DFT results

| Compound | Symmetry | Case | measured | Method | Remark | Result |
|---|---|---|---|---|---|---|
| Ru2P | Fm-3m | - | - | PBEsol | - | softest optical mode frequency at q = 0 (negative if unstable) 207.3 1/cm; mean coefficient of linear thermal expansion at T = 300 K 6.953 10⁻⁶/K; average Grüneisen parameter at 300 K 2.020; constant-pressure heat capacity at 300 K 70.56 J/(mol K); entropy at 298.15 K 87.39 J/(mol K) |
| NaYSe2 | #166 | - | - | PET-OMAD-S (machine-learned potential) | - | softest optical mode frequency at q = 0 (negative if unstable) 117.5 1/cm; mean coefficient of linear thermal expansion at T = 300 K 25.42 10⁻⁶/K; linear thermal expansion coefficient perpendicular to the c axis at 300 K 8.184 10⁻⁶/K; αc at 300 K 59.90 10⁻⁶/K; average Grüneisen parameter at 300 K 1.790; constant-pressure heat capacity at 300 K 100.08 J/(mol K) |
| Be2NbN3 | #9 | - | - | r²SCAN, harmonic | - | high-to-low edge ratio of the lowest-lying vibrational band gap at the r2SCAN level (1 if no gap opens) 1; E_ZPE (r2SCAN) 95.9 meV atom⁻¹; lattice vibrational entropy (r2SCAN, T = 298 K) 71.4 J/(mol K) |
| InSeI | #156 | - | - | a learned potential, harmonic, on a structure that the potential relaxed and DFT didn't | - | MLIP ratio of the top to the bottom of the first phonon gap (1 if gapless) 1.23; vibrational zero-point energy calculated with a machine learning force field 20.8 meV atom⁻¹; S_vib (298 K, MLIP) 135.3 J/(mol K) |
| PbS | P213 | - | PbS (cubic, Fm-3m): standard entropy = 91.3 J/(mol K) (298 K) | a learned potential, harmonic, on a structure that the potential relaxed and DFT didn't | - | MLIP ratio of the top to the bottom of the first phonon gap (1 if gapless) 1; vibrational zero-point energy calculated with a machine learning force field 23.7 meV atom⁻¹; S_vib (298 K, MLIP) 87.2 J/(mol K) |
| face-centered cubic Pb | - | - | linear thermal expansion coefficient = 29.3 10⁻⁶/K (fcc, 293 K), Grüneisen parameter = 2.78 (at normal volume (V/V0 = 1)), heat capacity = 6.4 cal/(mol K) (273 to 373 K, mean over 0-100 C), standard entropy = 64.81 J/(mol K) (cubic, 298 K) | PET-OMAD-S (machine-learned potential) | - | mean coefficient of linear thermal expansion at T = 300 K 31.45 10⁻⁶/K; average Grüneisen parameter at 300 K 2.674; constant-pressure heat capacity at 300 K 26.72 J/(mol K); entropy at 298.15 K 64.95 J/(mol K) |
| CsRb3Br4 | #221 | - | - | PBE | - | mean coefficient of linear thermal expansion at T = 300 K 44.72 10⁻⁶/K; average Grüneisen parameter at 300 K 1.695; constant-pressure heat capacity at 300 K 211.52 J/(mol K); entropy at 298.15 K 458.96 J/(mol K) |
| rock-salt AgCl | Fm-3m | at 2 GPa | AgCl (Fm-3m) at ambient pressure: linear thermal expansion coefficient = 31 10⁻⁶/K (300 K), Grüneisen parameter = 2.12 (expansion), standard entropy = 23 cal/(mol K) (298 K, heat capacity integration); AgCl (face centered cubic, Fm-3m) at ambient pressure: heat capacity = 50.8 J/(mol K) | PBEsol | - | mean coefficient of linear thermal expansion at T = 300 K 21.36 10⁻⁶/K; average Grüneisen parameter at 300 K 2.099; constant-pressure heat capacity at 300 K 50.44 J/(mol K); entropy at 298.15 K 91.82 J/(mol K) |
| SrCuP | P63/mmc | - | - | PET-OMAD-S (machine-learned potential) | - | softest optical mode frequency at q = 0 (negative if unstable) 95.48 1/cm; mean coefficient of linear thermal expansion at T = 300 K 9.922 10⁻⁶/K; average Grüneisen parameter at 300 K 1.009; constant-pressure heat capacity at 300 K 71.01 J/(mol K); entropy at 298.15 K 100.32 J/(mol K) |
| BaCd2Sb2 | P-3m1 | element: Ba | - | PBEsol, harmonic | - | PBEsol first phonon gap edge ratio (upper/lower, 1 if gapless) 1; zero-point vibrational energy calculated with PBEsol 17.1 meV atom⁻¹; vibrational contribution to the entropy at T = 298 K from DFT-PBEsol 239.0 J/(mol K); mean vibration frequency ⟨ω⟩ of barium atoms with the PBEsol functional 80 1/cm; average force constant of the Ba atoms from DFT-PBEsol 57 N/m; PBEsol rms displacement of Ba along one axis at 0 K 0.0419 angstrom |
| HfZrN | #65 | - | - | a learned potential, harmonic, at constant volume, on a structure that the potential relaxed and DFT didn't | - | harmonic vibrational heat capacity at T = 298 K using a machine-learning force field (MLFF) 62.4 J/(mol K) |
| rock-salt SrO | #225 | - | linear thermal expansion coefficient = 13.7 10⁻⁶/K, Grüneisen parameter = 1.733 (rock salt, 296 K, thermodynamic, from expansion, bulk modulus and heat capacity), heat capacity = 45 J/(mol K) (298.15 K, evaluated compilation), standard entropy = 54.9 J/(mol K) (298 K) | PET-OMAD-S (machine-learned potential) | - | mean coefficient of linear thermal expansion at T = 300 K 12.85 10⁻⁶/K; average Grüneisen parameter at 300 K 1.526; constant-pressure heat capacity at 300 K 45.98 J/(mol K); entropy at 298.15 K 56.44 J/(mol K) |
| sellaite (MgF2) | - | at 3 GPa | MgF2 (P42/mnm) at ambient pressure: linear thermal expansion coefficient = 10.4 10⁻⁶/K (293 K), linear thermal expansion coefficient = 8.9 10⁻⁶/K (in the basal plane, 300 K), Grüneisen parameter = 1.02 (298 K), heat capacity = 62.49 J/(mol K) (single crystal, 298 K); MgF2 (tetragonal, P42/mnm) at ambient pressure: linear thermal expansion coefficient = 14 10⁻⁶/K (along c) | PBEsol | - | softest optical mode frequency at q = 0 (negative if unstable) 68.33 1/cm; mean coefficient of linear thermal expansion at T = 300 K 7.844 10⁻⁶/K; linear thermal expansion coefficient perpendicular to the c axis at 300 K 5.652 10⁻⁶/K; αc at 300 K 12.23 10⁻⁶/K; average Grüneisen parameter at 300 K 0.863; constant-pressure heat capacity at 300 K 60.15 J/(mol K) |
| Ta2WB2 | P4/mbm | - | - | PET-OMAD, quasi-harmonic to first order, at constant pressure (on a structure that the potential relaxed and DFT didn't) | - | molar heat capacity Cp at 300 K using a machine-learning force field 101.0 J/(mol K) |
| fcc Ca | - | - | linear thermal expansion coefficient = 22 10⁻⁶/K (α (A1), 273 to 373 K), Grüneisen parameter = 1.16 (from cV/beta extrapolated to 0 K), heat capacity = 25.9 J/(mol K) (298 K), standard entropy = 41.6 J/(mol K) (298.15 K) | PBE | - | mean coefficient of linear thermal expansion at T = 300 K 21.05 10⁻⁶/K; average Grüneisen parameter at 300 K 1.108; constant-pressure heat capacity at 300 K 25.69 J/(mol K); entropy at 298.15 K 42.81 J/(mol K) |
| B1 ScP | - | - | - | PET-OMAD-S (machine-learned potential) | - | mean coefficient of linear thermal expansion at T = 300 K 11.31 10⁻⁶/K; average Grüneisen parameter at 300 K 1.659; constant-pressure heat capacity at 300 K 44.82 J/(mol K); entropy at 298.15 K 46.84 J/(mol K) |
| TiNbN2 | #187 | - | - | PET-OMAD-S (machine-learned potential) | - | softest optical mode frequency at q = 0 (negative if unstable) 209.4 1/cm; mean coefficient of linear thermal expansion at T = 300 K 7.617 10⁻⁶/K; linear thermal expansion coefficient perpendicular to the c axis at 300 K 6.705 10⁻⁶/K; αc at 300 K 9.441 10⁻⁶/K; average Grüneisen parameter at 300 K 2.062; constant-pressure heat capacity at 300 K 74.68 J/(mol K) |
| rock-salt KH | - | - | linear thermal expansion coefficient = 31.9 10⁻⁶/K (295 to 543 K, in situ synchrotron powder XRD), heat capacity = 38 J/(mol K) (298 K) | PBE | doubtful | mean coefficient of linear thermal expansion at T = 300 K 39.97 10⁻⁶/K; average Grüneisen parameter at 300 K 1.200; constant-pressure heat capacity at 300 K 40.02 J/(mol K); entropy at 298.15 K 51.76 J/(mol K) |
| TaW2Ti | Pmmm | - | - | PBEsol | - | softest optical mode frequency at q = 0 (negative if unstable) 126.9 1/cm; mean coefficient of linear thermal expansion at T = 300 K 5.993 10⁻⁶/K; average Grüneisen parameter at 300 K 1.680; constant-pressure heat capacity at 300 K 98.52 J/(mol K); entropy at 298.15 K 137.64 J/(mol K) |
| PtBeSi3 | #156 | - | - | PBEsol, harmonic, at constant volume | - | harmonic lattice specific heat at 298 K computed with the PBEsol functional 104.5 J/(mol K) |
| hcp Re | #194 | - | linear thermal expansion coefficient = 6.7 10⁻⁶/K (hcp, 293 K), linear thermal expansion coefficient = 6.8 10⁻⁶/K (hcp (A3), in the basal plane, 293 to 1273 K), linear thermal expansion coefficient = 6.25 10⁻⁶/K (along c, 293 to 1200 K), Grüneisen parameter = 2.44, heat capacity = 25 J/(mol K) (298 K) | PET-OMAD-S (machine-learned potential) | - | softest optical mode frequency at q = 0 (negative if unstable) 113.8 1/cm; mean coefficient of linear thermal expansion at T = 300 K 6.849 10⁻⁶/K; linear thermal expansion coefficient perpendicular to the c axis at 300 K 4.381 10⁻⁶/K; αc at 300 K 11.79 10⁻⁶/K; average Grüneisen parameter at 300 K 2.475; constant-pressure heat capacity at 300 K 24.47 J/(mol K) |
| Ca5Rh6Sb6 | #229 | - | - | a learned potential, quasi-harmonic to first order, at constant pressure, on a structure that the potential relaxed and DFT didn't | - | molar heat capacity Cp at 300 K using a machine-learning force field 410 J/(mol K) |
| PtIn2 | Fm-3m | - | melting point = 1039 °C (CaF2 type (C1), incongruent, peritectic) | PET-MAD corrected by r²SCAN, by thermodynamic integration | - | melting point 1343 K; heat of fusion by a potential corrected by DFT 78.0 kJ/mol; volume change on melting (DFT-corrected potential) 4.6 % |
| BaPtC3 | #191 | - | - | r²SCAN, harmonic | - | high-to-low edge ratio of the lowest-lying vibrational band gap at the r2SCAN level (1 if no gap opens) 1; E_ZPE (r2SCAN) 103.4 meV atom⁻¹; lattice vibrational entropy (r2SCAN, T = 298 K) 108.0 J/(mol K) |
| Ba2PdZrO6 | #225 | - | - | PBEsol, harmonic | - | PBEsol first phonon gap edge ratio (upper/lower, 1 if gapless) 1.36; zero-point vibrational energy calculated with PBEsol 56.9 meV atom⁻¹; vibrational contribution to the entropy at T = 298 K from DFT-PBEsol 229 J/(mol K) |
| KNaB2O4 | #146 | element: Na | - | a learned potential, harmonic, at constant volume, on a structure that the potential relaxed and DFT didn't | - | harmonic vibrational heat capacity at T = 298 K using a machine-learning force field (MLFF) 128.8 J/(mol K) |
| InSb2Te | #166 | - | - | PBEsol, harmonic | - | PBEsol first phonon gap edge ratio (upper/lower, 1 if gapless) 1; zero-point vibrational energy calculated with PBEsol 15.4 meV atom⁻¹; vibrational contribution to the entropy at T = 298 K from DFT-PBEsol 198.0 J/(mol K); harmonic lattice specific heat at 298 K computed with the PBEsol functional 98.4 J/(mol K) |
| Sr2Sc2(B2O5)(BO3)2 | #2 | - | - | r²SCAN, harmonic | - | high-to-low edge ratio of the lowest-lying vibrational band gap at the r2SCAN level (1 if no gap opens) 1.11; E_ZPE (r2SCAN) 94.9 meV atom⁻¹; lattice vibrational entropy (r2SCAN, T = 298 K) 321 J/(mol K) |
| CaI2 | #58 | - | CaI2 (P-3m1): heat capacity = 77.16 J/(mol K) (single crystal, 298 K), standard entropy = 34 cal/(mol K) (298 K) | PBEsol | - | softest optical mode frequency at q = 0 (negative if unstable) 32.65 1/cm; constant-pressure heat capacity at 300 K 75.03 J/(mol K); entropy at 298.15 K 152.13 J/(mol K) |
| Sc2InN3 | I4/mmm | - | - | PET-OMAD-S (machine-learned potential) | - | entropy at 298.15 K 111.90 J/(mol K) |
| Rb2LiLuF6 | #225 | - | - | PBEsol, harmonic | - | PBEsol first phonon gap edge ratio (upper/lower, 1 if gapless) 1.06; zero-point vibrational energy calculated with PBEsol 36.8 meV atom⁻¹; vibrational contribution to the entropy at T = 298 K from DFT-PBEsol 327 J/(mol K) |
| fcc Ag | - | - | linear thermal expansion coefficient = 19.1 10⁻⁶/K (fcc, 273 to 373 K), Grüneisen parameter = 2.4 (300 K, nominal value), heat capacity = 25.4 J/(mol K) (fcc, 298 K), standard entropy = 42.71 J/(mol K) (fcc (A1), 298 K) | PBEsol | - | mean coefficient of linear thermal expansion at T = 300 K 16.86 10⁻⁶/K; average Grüneisen parameter at 300 K 2.447; constant-pressure heat capacity at 300 K 25.32 J/(mol K); entropy at 298.15 K 41.31 J/(mol K) |